Simulation summary

rhombohedral V$_{3}$Cr$_{3}$Sb$_{2}$ (R32, rhombohedral), under an applied pressure of 10 GPa
functional: PBEsol+DMFT
calculated band gap: 0.0 eV

GeSiO4 (I41md), +3% biaxial strain in the (001) plane, other dimensions held
functional: DFT (PBEsol)
calculated band gap: 2.5 eV

SeIBr (P1)
functional: r2SCANh
calculated band gap: 1.5 eV

chalcopyrite AgAlSe$_{2}$ (I$\bar{4}$2d, tetragonal)
functional: HSE06 hybrid DFT
calculated band gap: 2.3 eV
observed: band gap = 2.55 eV

monoclinic RbPN$_{2}$ (C2/c, monoclinic)
functional: r2SCAN meta-GGA
calculated band gap: 3.9 eV

tetragonal Hf$_{5}$Ag (P4/mmm, tetragonal)
functional: HISS
calculated band gap: 0.0 eV

rhombohedral RbCN (R3m, rhombohedral)
functional: BEEF-vdW
calculated band gap: 5.2 eV

trigonal NaSr$_{3}$Y(PO$_{4}$)$_{3}$F (P$\bar{3}$, trigonal)
functional: HSE06 hybrid DFT
calculated band gap: 7.3 eV

monoclinic K$_{3}$Ni$_{2}$SbO$_{6}$ (C2/m, monoclinic)
functional: HSE06 hybrid DFT
calculated band gap: 4.3 eV

monoclinic LuAlSi$_{2}$O$_{7}$ (C2, monoclinic)
functional: HISS+SOC
calculated band gap: 7.8 eV

monoclinic SiO$_{2}$ (P2$_{1}$, monoclinic)
functional: HSE06 hybrid DFT
calculated band gap: 7.4 eV
observed: SiO2 (phase not stated): band gap = 9.0 eV (300 K)

monoclinic La$_{16}$Au$_{24}$Al$_{7}$I (Cm, monoclinic)
functional: r2SCAN meta-GGA
calculated band gap: 0.0 eV

Y3BS2 (Fddd)
functional: HSE06 hybrid DFT
calculated band gap: 0.0 eV

monoclinic Ca$_{6}$AlCr$_{3}$Si$_{6}$O$_{24}$ (C2/c, monoclinic)
functional: HSE06 hybrid DFT
calculated band gap: 5.3 eV

trigonal CoCu$_{2}$In$_{2}$ (P3m1, trigonal), under an applied pressure of 8 GPa
functional: PBEsol+SOC
calculated band gap: 0.0 eV

Ba5Nb4O15 (P-3m1)
functional: GW (G0W0@r2SCAN)
calculated band gap: 4.5 eV
observed: band gap = 3.85 eV (layered perovskite)

hexagonal V$_{2}$CPb (P6$_{3}$/mmc, hexagonal)
functional: HISS
calculated band gap: 0.0 eV

Li4FeZrO6 (C2)
functional: HSE06 hybrid DFT
calculated band gap: 1.6 eV

monoclinic ZrPtS$_{4}$ (C2/m, monoclinic)
functional: HSE03+SOC
calculated band gap: 1.7 eV

tetragonal OsO$_{4}$ (I$\bar{4}$2m, tetragonal)
functional: r2SCAN+rVV10
calculated band gap: 3.5 eV

GdZn3As3 (P63/mmc)
functional: HSE06 hybrid DFT
calculated band gap: 0.6 eV

La2Rh2Pd (P4/mbm), (101) surface, 3.4 Å film
functional: HSE06 hybrid DFT
calculated band gap: 0.0 eV

monoclinic Cu$_{2}$B$_{2}$S$_{3}$Se (Pc, monoclinic)
functional: HSE06 hybrid DFT
calculated band gap: 2.5 eV

hexagonal La$_{3}$Co$_{3}$Sb (P6$_{3}$/m, hexagonal), (0001) face, film 10.6 angstroms in thickness
functional: N12
calculated band gap: 0.0 eV

cubic NaCa$_{7}$ (Fm$\bar{3}$m, cubic)
functional: r2SCAN meta-GGA
calculated band gap: 0.0 eV

trigonal CaAl$_{2}$C$_{2}$ (P$\bar{3}$m1, trigonal)
functional: DD-r2SCANH
calculated band gap: 1.8 eV

rhombohedral Ga$_{3}$Se (R$\bar{3}$m, rhombohedral)
functional: r2SCAN meta-GGA
calculated band gap: 0.0 eV

tetragonal Rb$_{2}$PdF$_{5}$ (P4/mmm, tetragonal), under an applied pressure of 5 GPa
functional: HSE12s
calculated band gap: 0.0 eV

triclinic ZnGaAlSe$_{3}$Te (P1, triclinic)
functional: HSE06 hybrid DFT
calculated band gap: 2.6 eV

monoclinic Co$_{2}$Cu$_{4}$Al (C2/m, monoclinic)
functional: GAM
calculated band gap: 0.0 eV

Bi3Sb (R3m)
functional: r2SCAN+rVV10
calculated band gap: 0.0 eV

CsNaSeF6 (P312)
functional: r2SCAN meta-GGA
calculated band gap: 4.8 eV